Computed values

rhombohedral ZrSiC₂ in R3m
functional: DFT-LDA
calculated VBM–CBM gap: 0.94 eV

monoclinic LiHgO in C2/m
functional: an independent-particle absorption spectrum (r2SCAN, shifted to HSE06's gap)
photon energy at α = 1 × 10⁴ cm⁻¹: 2.12 eV
ε∞ (IPA): 5.01
long-wavelength birefringence in the independent-particle approximation: 0.599
n(0) (IPA): 2.24
calculated absorption onset offset E_onset − Eg: 0.00 eV

wurtzite GaP (10-10), 13.3 Å film
functional: r²SCAN
calculated Eg (direct): 1.780 eV
lab value: GaP (wurtzite, P63mc): band gap = 2.13 eV (nanostructure, 4 K)

MoCrB4 in R-3m
functional: r²SCAN
theoretical density: 6.11 g/cc
E_hull (compound itself excluded from the hull): 68 meV/atom
cohesive energy (E_coh): 5.98 eV per atom
density of states at the Fermi level: 0.33 per eV per atom

orthorhombic NiRh₂ in Immm
functional: r²SCAN
average volume per atom: 12.8 Å^3/atom

monoclinic Si₂NHCl₆ in Cm
functional: r2SCAN+D4
theoretical density: 1.85 g/cc
E_hull (compound itself excluded from the hull): 38 meV/atom

Ga3IrSe3 in Pmn21
functional: r2SCAN+rVV10
theoretical density: 7.41 g/cc
E_hull (compound itself excluded from the hull): 50 meV/atom
cohesive energy (E_coh): 4.11 eV per atom

Ac2NiCoO6 in I4/m
functional: r2SCAN+U
net magnetic moment μ: 0.50 μB per atom

huntite-type LaFe₃B₄O₁₂, +1.5% biaxial strain in the (0001) plane, other dimensions held
functional: HSE
remark: not the ground state
maximum local spin moment: 4.288 μ_B

MgNi2Ge2 in I4/mmm
functional: GGA-PBE
average volume per atom: 15.7 Å^3/atom

cubic CsH in Pm-3m, gap: HSE06
functional: the Bethe-Salpeter equation (on r2SCAN's bands)
lowest singlet exciton binding energy from the Bethe–Salpeter equation: 0.371 eV
energy separation from S1 to the first bright excitonic state: 0.000 meV
first bright exciton's total oscillator strength: 4.82 per nm³
oscillator strength of the first bright exciton along its strongest polarization direction: 4.8 per nm³
singlet–triplet exchange splitting of the lowest exciton: 159.9 meV

tetragonal Ba₃Ni₄P₄H₂ in P4mm
functional: r²SCAN
transport spin polarisation Pt (negative for minority spin): 0.0 %
minimum plasma energy ħω_p over all directions: 0.31 eV
intraband plasma frequency maximised over crystal directions: 4.81 eV
ρλ product: 15.1 10⁻¹⁶ Ω m²
resistivity–mean free path product along the most favorable axis: 10.1 10⁻¹⁶ Ω m²
resistivity times electron mean free path along the axis where the product is largest: 959.8 10⁻¹⁶ Ω m²